Calculated properties

Sr2Au6SnSi in Pmmn | r2SCAN | average QTAIM atomic volume of Sr 20.1 Å^3 | average QTAIM atomic volume of Au 27.3 Å^3 | average QTAIM atomic volume of Sn 20.8 Å^3 | average QTAIM atomic volume of Si 11.6 Å^3
CsPuBr2Cl6 in P-1 | HSE06 | calculated energy gap 1.56 eV
PtTi5O12 in P2/c, (110) surface | PET-MAD, on structures that it relaxed and DFT didn't (remark: on (110), with the saddle 1.72 eV below the gas) | activation energy for dissociative chemisorption of H$_2$O(g) (ML potential energies and geometries) 0.00 eV
zinc-blende ZnSe in F-43m, Zn 2p core level, reference: zinc, in space group 194 | r2SCAN | VBM-referenced binding energy (BE) 1021.18 eV | core-level shift -0.62 eV | core-level shift excluding final-state screening -1.74 eV | final-state contribution to the CLS 1.12 eV
Sn$_2$YO$_3$F in Imm2, #44 | r2SCAN+rVV10 | volume per atom 15.5 Å3/atom
tin monotelluride in Pnma, #62 | r2SCAN (remark: without LO-TO splitting) | highest Γ-point phonon frequency 145 cm-1
spinel magnesium scandium sulfide, substitutional Cl impurity at the S site (ClS), in the growth that favours it most | r2SCAN with HSE06 band edges | formation energy with the Fermi level at midgap -0.37 eV
C10H8N2S in P-1 | r2SCAN+rVV10 | pressure coefficient of the band gap dE_g/dP -130 meV/GPa | calculated band-gap deformation potential dE_g/d ln V 1.58 eV | calculated V(∂E$_g$^dir/∂V) 0.99 eV | inverse volume compressibility 12.2 GPa
In2S2Te in I41md | LDA | formation energy from the elements -0.49 eV atom⁻¹
Sr4CaO5 in I4/m, neutral Ca vacancy, Ca-rich | r2SCAN | E$_f$ 8.47 eV
AgAlCr4S8 in F-43m, at 600 K | r2SCAN | lattice thermal conductivity 3.7 W/m·K | monoisotopic lattice thermal conductivity 3.7 W/m·K | κ$_{ph}$ with boundary scattering for 100 nm grains 2.2 W/m·K | lattice component of thermal diffusivity 1.7 mm²/s | volumetric specific heat at constant volume 2.18 MJ/(m³ K) | anharmonic linewidth/frequency (heat-capacity-weighted, %) 1.6
Y$_6$Si$_2$Se$_3$S in C2/m, #12 | r2SCAN | 450 nm reflectance 29 % | 550 nm reflectance 32 % | 633 nm reflectance 34 % | 650 nm reflectance 34 %
SrCu2O2 in I41/amd | optB86b-vdW | calculated E$_g$^dir 1.87 eV; vs measured: band gap 3.3 eV
Ga$_6$PdCa in P4/mmm, #123 | r2SCAN | d$_{NN}$(Ga–Ga) 2.42 Å | nearest-neighbour bond length d(Pd–Ga) 2.56 Å | nearest-neighbour bond length d(Ca–Ga) 3.28 Å
Rh$_2$Ba$_2$Si in C2/c, #15 | r2SCAN | 5d-projected local density of states at the Fermi level per eV per barium atom 0.46 | 4d-projected local density of states at the Fermi level per eV per rhodium atom 0.48 | 3p-projected local density of states at the Fermi level per eV per silicon atom 0.64
KNaNb2O6 in Pm | r2SCAN shifted to the HSE06 gap | principal refractive index at 589 nm (30° from a) 2.14 | refractive index (589 nm, 30° from c) 2.22 | refractive index along the b axis at 589 nm 2.24; vs measured: Na0.5K0.5NbO3 (alloy, Amm2): refractive index 2.247 (film, at 670 nm, in the basal plane, 298 K, waveguide refractometry)
NpCuAsH in P4/nmm | HSE06 | calculated energy gap 0.00 eV
PtRuHfMg in F$\bar{4}$3m, #216 | r2SCAN | average net Bader charge per Mg atom 1.60 e | average net Bader charge per Hf atom 1.72 e | average net Bader charge per Ru atom -1.27 e | average net Bader charge per Pt atom -2.06 e
CdAg$_2$SiSe$_2$S$_2$ in C2, #5 | HSE06 | ε$_∞$ 5.98 | refr. index 2.44 | Δn 0.045 | below-gap reflectance 0.176 | electronic dipole polarizability 28.4 Å³ per formula unit
NH4I3 in Pnma | r2SCAN+rVV10 shifted to the HSE06 gap | calculated energy difference ΔE (absorption onset minus band gap) 0.07 eV | absorption threshold for vertical transitions at α = 10 μm⁻¹ 2.70 eV | direct absorption coefficient at 589 nm 0.00 per μm | maximum theoretical PV efficiency for a 0.5-micrometer-thick absorber (direct absorption only) 9.4 %
dithallium triselenide in C2/c, #15, (001) face, top layer Se, then Se and Tl, from the bulk band edges | r2SCAN+rVV10 | surface electron affinity (EA) 4.25 eV
IrNb in P4/mmm, #123, -2% uniaxial strain along [001] | r2SCAN (remark: doubtful: two programs disagree under PBEsol) | index of refraction at 589 nm 4.836 | extinction coefficient κ (λ = 589 nm) 2.955
Tl2FeCrF6 in I4/mmm | r2SCAN+U | abs(m$_{spin}$) on Fe (SOC) 3.41 μ_B | abs(m$_{spin}$) on Cr (SOC) 3.11 μ_B
Zn$_2$MgO$_3$ in Imm2, #44 | r2SCAN | absolute value of the nuclear quadrupole coupling constant of zinc 0.704 MHz | highest pure quadrupole resonance frequency of zinc 0.209 MHz